Ga$_{4}$AlSb$_{5}$ (Imm2) by PET-OMat-S (machine-learned potential) (remark: without LO-TO splitting) => top zone-centre optical mode 308 cm-1
K2Cu3S3 (P63/mcm) by r²SCAN => smallest principal plasma frequency ħω_p 0.04 eV, total solar absorptance of a smooth, flat surface 64 %, ratio of the two largest principal plasma energies (smaller/larger) 1
CaMgCd$_{4}$ (P6/mmm) by r2SCAN, for the best-conducting or the mean polarisation => lowest plasmon energy for the most conductive or the average polarisation 8.56 eV
LiBSiO4 (I-4), -0.8% biaxial strain in the (001) plane by HSE06@PBE => theoretical band gap 8.54 eV
BeHgS$_{2}$ (P3m1) by GGA-PBEsol => min. optical phonon freq. at Γ (imag. as negative) 58.30 cm-1, average lattice thermal conductivity at 300 K 2.722 W/(m·K), lattice thermal conductivity perpendicular to the c axis at 300 K 3.327 W/(m·K), phonon thermal conductivity along the c-axis at 300 K 1.510 W/(m·K), mean κ$_{lat}$ of the monoisotopic crystal at T = 300 K 2.738 W/(m·K)
LuZr$_{2}$B$_{6}$ (R-3m) by GGA-PBEsol => enthalpy of formation -0.98 eV/atom
Pb2ZrTiO6 (P4mm) by HSE06 => volume per atom 13.8 Å^3/atom
Ac$_{2}$Pt$_{2}$In (C2/c) by r²SCAN => density 12.09 g/cc, formation energy with respect to competing phases 92 meV per atom, cohesive energy per atom 5.21 eV/atom, Fermi-level density of states 0.53 per eV per atom
TiHfC$_{2}$ (I4$_{1}$/amd) by PET-OMAD-S (machine-learned potential) => elastic stiffness constant C$_{44}$ 130.9 GPa, VRH Poisson's ratio 0.242, polycrystalline longitudinal elastic wave velocity v$_{l}$ 7.051 km s⁻¹, shear sound speed (polycrystalline) 4.115 km s⁻¹, θ$_{D}$ from elastic constants 608.3 K
blue gold (AuIn$_{2}$), (001) biaxial strain, ε$_{∥}$ = +1.6%, ε$_{⊥}$ = 0 by PBE+D3(BJ) => theoretical band gap 0.00 eV; vs experimental value: unstrained AuIn2 (Fm-3m): band gap 0 eV (a metal, no gap)
UO$_{3}$ (P6$_{3}$/mmc) by r2SCAN+D4 => net spin moment 0.00 μB/atom
MnReF$_{6}$ (I4/m) by r2SCAN+U => net spin moment 0.25 μB/atom